Task: estimate the r2SCAN+rVV10 result for orthorhombic BaIn2Se2S2 (Cccm, No. 66) (remark: without LO-TO splitting).
Answer: maximum zone-center phonon frequency (no LO-TO splitting) 342 1/cm

Task: estimate the r2SCAN result for tetragonal RbMgH2F (P4/mmm, No. 123) (remark: without LO-TO splitting).
Answer: maximum zone-center phonon frequency (no LO-TO splitting) 1087 1/cm

Q: What does PBEsol give for orthorhombic RuPdZnGa (Pmmm, No. 47) (remark: without LO-TO splitting)?
A: The maximum zone-center phonon frequency (no LO-TO splitting) is 259 1/cm.

Task: estimate the r2SCAN result for cubic Na4Ga3Ge3O12I (P-43n, No. 218) (remark: without LO-TO splitting).
Answer: maximum zone-center phonon frequency (no LO-TO splitting) 891 1/cm

Q: What does r2SCAN+U give for monoclinic SrFe(AsO4)2 (C2/m, No. 12) (remark: has imaginary modes; without LO-TO splitting)?
A: The maximum zone-center phonon frequency (no LO-TO splitting) is 902 1/cm.

As measured, LiAsF6 (R-3) has a highest zone-centre phonon of 712 cm⁻¹ (powder, infrared absorption).
Q: What does r2SCAN give for rhombohedral lithium hexafluoroarsenate (R-3, No. 148) (remark: without LO-TO splitting)?
A: The maximum zone-center phonon frequency (no LO-TO splitting) is 685 1/cm.

Q: What does PET-OMAD-S (machine-learned potential) give for rhombohedral Pb5Ge2Si3 (R3m, No. 160) (remark: without LO-TO splitting)?
A: The maximum zone-center phonon frequency (no LO-TO splitting) is 485 1/cm.

Q: What does r2SCAN give for cubic ScLiZnAl (F-43m, No. 216) (remark: without LO-TO splitting)?
A: The maximum zone-center phonon frequency (no LO-TO splitting) is 410 1/cm.

Q: What does HSE06 give for trigonal PbMg3SeTe3 (P3m1, No. 156) (using the HgMg3SeTe3 cell parameters) (remark: without LO-TO splitting)?
A: The maximum zone-center phonon frequency (no LO-TO splitting) is 316 1/cm.

Task: estimate the r2SCAN result for rhombohedral In4AlN2Sb3 (R3m, No. 160) (using the In4AlN2As3 cell parameters) (remark: without LO-TO splitting).
Answer: maximum zone-center phonon frequency (no LO-TO splitting) 769 1/cm

Q: What does r2SCAN give for rhombohedral Hg5SSe3Te (R3m, No. 160) (remark: without LO-TO splitting)?
A: The maximum zone-center phonon frequency (no LO-TO splitting) is 248 1/cm.

Task: estimate the SevenNet-l3i5 (machine-learned potential) result for Zn2Si2Bi3Sb (C2) (remark: without LO-TO splitting).
Answer: maximum zone-center phonon frequency (no LO-TO splitting) 290 1/cm

Q: What does PBEsol give for trigonal Mg2ZnO3 (P3m1, No. 156) (at a pressure of 6 GPa) (remark: without LO-TO splitting)?
A: The maximum zone-center phonon frequency (no LO-TO splitting) is 657 1/cm.

Q: What does r2SCAN give for Ruddlesden-Popper rubidium tetrachlorocadmate (remark: without LO-TO splitting)?
A: The maximum zone-center phonon frequency (no LO-TO splitting) is 254 1/cm.

Task: estimate the PBEsol result for GdSnC (P4/nmm) (on the lattice of GdSnO) (remark: without LO-TO splitting).
Answer: maximum zone-center phonon frequency (no LO-TO splitting) 444 1/cm

Task: estimate the PBEsol result for hexagonal YPd2Mg3 (P6/mmm, No. 191) (remark: without LO-TO splitting).
Answer: maximum zone-center phonon frequency (no LO-TO splitting) 433 1/cm